Calculated properties

r²SCAN+rVV10 predicts that the Sb (0001)/CdF2 (110) interface has an equilibrium interface separation deq of 2.48 angstrom.

r²SCAN gives La6Ge2VS14 in P3 an elastic tensor component C15 of -1.1 GPa.

r²SCAN predicts that YbIr in #221 has a log-log slope of magnetic moment versus volume of -0.27 and a modulus of hydrostatic compression of 135 GPa.

r²SCAN predicts that HfTi2C3 in P-3m1 has a Hf-5d N(EF) per eV per Hf atom of 0.079, a Ti-3d N(EF) per eV per Ti atom of 0.13 and a C-2p N(EF) per eV per C atom of 0.14.

r²SCAN with spin–orbit coupling gives USb2O6 in #12 (remark: The undoped crystal's own electrons and holes change the coefficient by 10 μV/K or more up to 10¹⁸ per cm³ at 900 K, and the second set's often at heavier doping and lower temperature too. Those values hang on the gap, and on giving electrons and holes the same relaxation time. r2SCAN usually makes a gap too narrow. HSE06 gives these bands a gap of 2.43 eV) an intrinsic electrical conductivity divided by the relaxation time at 900 K of 0.010 ×10¹⁸ per Ω m s.

PBEsol predicts that rhombohedral double perovskite Ba2BiTaO6 ((10-10) in-plane biaxial strain of +2%) (remark: doubtful: the cells may differ in a second way, such as a distortion that only some of them made, so their differences needn't come from the stated change) has a calculated electronic band gap of 2.31 eV. Experimentally, Ba2BiTaO6 (R-3) has a band gap of 3.2 eV (film, 40 nm, optical absorption).

r²SCAN predicts that Sr5Ag2F12 in #12 has an effective mass of holes in the b direction of 8.3 m0.

r²SCAN gives MnPd2Pt2 in #12 a modulus of rigidity of 68 GPa and a Young's modulus (Y) of 182 GPa.

r²SCAN predicts that Nb4Co4Si7 in I4/mmm has a bulk modulus K of 227 GPa.

r²SCAN gives Na3AlF6 in P21/c an electron density-of-states effective mass of 0.57 m0, a 300 K effective density of conduction-band states NC of 1.1e+19 cm⁻³, an energy of the next conduction band above the lowest one of 2.51 eV, a hole mass of 45 m0, a density of states effective mass of holes of 32 m0 and an effective density of states in the valence band at 300 K of 4.6e+21 cm⁻³.

r²SCAN with spin–orbit coupling predicts that p-type transport in HgCd2SeS2 in #36 (remark: The undoped crystal's own electrons and holes change the coefficient by 10 μV/K or more up to 10¹⁸ per cm³ at 900 K, and the second set's often at heavier doping and lower temperature too. Those values hang on the gap, and on giving electrons and holes the same relaxation time. r2SCAN usually makes a gap too narrow. HSE06 gives these bands a gap of 1.34 eV) has a peak relaxation-time-normalized power factor at 300 K of 8.6 ×10¹⁰ W/(m K² s), a peak relaxation-time-normalized power factor at 600 K of 26 ×10¹⁰ W/(m K² s) and a peak relaxation-time-normalized power factor at 900 K of 43 ×10¹⁰ W/(m K² s).

HISS gives C5H4N2O2 in #11 (P = 1 GPa) a calculated electronic band gap of 4.92 eV.